Be [P6$_3$/mmc] | r²SCAN (remark: metallic, and in good metals electrons carry most of the heat) | electronic thermal conductivity from the Wiedemann–Franz law at 300 K: 220 W m⁻¹ K⁻¹ | Pugh's ductility index (B/G): 0.75 | longitudinal sound velocity: 13.6 km/s | shear sound velocity: 9.41 km/s | average acoustic velocity: 10.2 km/s | θ$_D$: 1529 K | κ$_{ph}$,min: 4.5 W m⁻¹ K⁻¹; vs observed: longitudinal speed of sound 12720 m/s (hcp, 293 K), transverse speed of sound 8.88 km/s (293 K), mean speed of sound 9.665 km/s (Debye average of CRC Handbook measured speeds), Debye temperature 1440 K (calorimetric, low-temperature limit)
Ta$_2$V$_3$Si [P6$_3$/mmc] | r²SCAN | worst-axis resistivity scaling figure of merit ρ$_0$ × λ: 14.9 ×10⁻¹⁶ Ω m²